| formula | space group | theory | theoretical band gap E_g [eV] | observed |
|---|---|---|---|---|
| CsCl-type MgPd | - | MS2 | 0.0 | - |
| tetragonal Cd2 Cl1 P1 | I-42d | DD-r²SCANH with spin-orbit coupling | 2.4 | - |
| pyrite-type SnO2 | Pa-3 | r²SCANh | 2.6 | SnO2 (phase not stated): band gap 3.6 eV (bulk, approximate) |
| MgGeN2 | P3m1 | LDA | 0.2 | MgGeN2 (Pna21): band gap 4.28 eV (film, optical transmittance) |